1. trinickel tellurate (Ni3TeO6) (R-3): r²SCAN+U θCW -26 K [experiment: Ni3TeO6 (R3): Curie-Weiss temperature = -49 K (from the magnetic susceptibility)]
2. Fe3Se4 (C2/m), -1% uniaxial strain along [100]: DFT-PBEsol longest Fe bond length in the first coordination shell 3.002 Å, average transverse strain 0.146 %
3. Sr8P5 (C2/m): r²SCAN+rVV10 electron occupation of the 3p subshell per phosphorus atom 4.9, P 3p-band center vs. EF (occupied states) -1.72 eV
4. crystalline W3Zr gate on a-ZrO2: DFT (r2SCAN) (remark: a learned potential made the glass; this method failed its lab check) metal gate effective work function 3.581 eV
5. ZnFeSn2O6 (P1), neutral O vacancy, site 1a at 0.55 0.4 0.36, O-rich: r²SCAN+U E_form 4.10 eV
6. Mg6CuAg (I4/mmm): DFT (r2SCAN) ρλ along the worst axis 12.9 ×10⁻¹⁶ Ω m²
7. sillimanite (Al2SiO5) (Pnma), p-type carriers: HSE06 + spin-orbit coupling thermopower at 600 K for a doping level of 1e+18 cm⁻³ 803 μV K⁻¹, thermopower at 600 K for a doping level of 1e+19 cm⁻³ 605 μV K⁻¹, thermopower at 600 K for a doping level of 1e+20 cm⁻³ 407 μV K⁻¹, thermopower at 600 K for a doping level of 1e+21 cm⁻³ 213 μV K⁻¹
8. RbAg2CuBr4 (Pmn2_1): r²SCAN+rVV10 energy above the convex hull 61 meV/atom, cohesive energy per atom 2.90 eV per atom, ρ_calc 5.07 g/cm3
9. Mn3P4 (C2/m): DFT (r2SCAN) elastic modulus c46 27.1 GPa
10. La4SnSi (P21/m): DFT (r2SCAN) mean atomic volume 31.3 Å^3/atom
11. Sr6Ag2Ga (Fmmm): DFT (r2SCAN) B0 21 GPa
12. MgCu4Ga (F-43m): DFT (r2SCAN) B0 118 GPa
13. SnZrS2Te2 (Cm): rVV10 lowest Γ-point phonon frequency excluding acoustic modes (imaginary reported as negative) 30.45 cm-1
14. Rb2CrCl4F2 (Fmmm): r²SCAN+U+rVV10 mean atomic volume 24.1 Å^3/atom
15. orthorhombic ScGe2(010)/rhombohedral KNdS2(10-14) interface: r²SCAN+rVV10 (remark: this method failed a lab check: work of separation) work of separation W_sep 0.82 J/m2
16. beta-germanium(IV) selenide (P2_1/c), missing selenium atom (v_Se), 4e site at (0.17, 0.02, 0.19), most favorable growth conditions for the defect: r²SCAN+rVV10 with HSE06 band edges (remark: further charges may be stable) formation energy with the Fermi level at midgap 0.98 eV
17. Mo2Ir2PtB5 (Imm2): DFT (r2SCAN) interband contribution to ε2 at 3 eV 18, interband contribution to ε2 at 5 eV 12
18. Hf2NbVN4 (Cm): PBEsol+DMFT largest screened d-shell local moment in the paramagnetic phase 0.443 μB, max. instantaneous d moment 1.772 μB, quasiparticle mass enhancement 1/Z 1.486
19. C18H15IO2S (P2_1): r²SCAN+rVV10 calculated Eg^dir (with SOC) 2.92 eV
20. ScMg3Au2 (Pmc2_1): DFT (r2SCAN) electronic density of states at the Fermi level N(EF) 0.51 per eV per atom
21. Ta2Ge (I4/mcm), neutral N interstitial, 24-atom cell: hybrid DFT (HSE06) DOS within ~0.4 eV of EF 0.438 states/eV per atom
22. alpha-quartz GeO2 (P3121), F on O's site next to F on O's site: DFT (r2SCAN) (0/2+) CTL above the VBM 2.22 eV, (2−/0) CTL above the VBM 4.38 eV
23. C6H6BrNO (P2_1): SevenNet-l3i5+D3(BJ) (machine-learned potential) ΔHf -0.20 eV per atom
24. C32H26O8 (P-1): r²SCAN+rVV10 energy above the convex hull 207 meV/atom, cohesive energy per atom 5.23 eV per atom, ρ_calc 1.51 g/cm3
25. Rb2Pt3US6 (Fmmm): DFT (r2SCAN) electron occupation of the 4p subshell per rubidium atom 6.0, centre of gravity of the occupied Rb 4p states with respect to the top of the valence band -11.41 eV, electron occupation of the 5d subshell per platinum atom 8.6, centre of gravity of the occupied Pt 5d states with respect to the top of the valence band -3.29 eV, electron occupation of the 6d subshell per uranium atom 2.5, electron occupation of the 5f subshell per uranium atom 2.8
26. largely disordered Cd3Hf gate on a-ZrO2, interfacial oxygen 4.5 nm⁻²: r²SCAN with HSE06 band edges (remark: a learned potential made the glass; doubtful) hole injection barrier 4.055 eV
27. CuLi2IrH6 (P-3m1): DFT-PBEsol (remark: without LO-TO splitting) highest Γ-point phonon frequency 2003 cm-1
28. Ca3AsN (Pnma), (001) surface, terminated by 2 Ca, with Ca beneath, from the bulk band edges: DFT (r2SCAN) conduction band minimum below the vacuum level 0.67 eV
29. Sc3MnSi3 (C2/m): DFT (r2SCAN) ΔHf -0.78 eV per atom
30. Sc3InO6 (R-3): MACE-MPA-0 (machine-learned potential) lowest Γ-point phonon frequency excluding acoustic modes (imaginary reported as negative) 108.8 cm-1
31. Eu3Re2O10 (C2/m): DFT (r2SCAN) DOS at the Fermi level (SOC included) 0.85 per eV per atom
32. B2 MgPd, (100) surface, terminated by half a layer of Pd, with Mg beneath: DFT (r2SCAN) WF 4.09 eV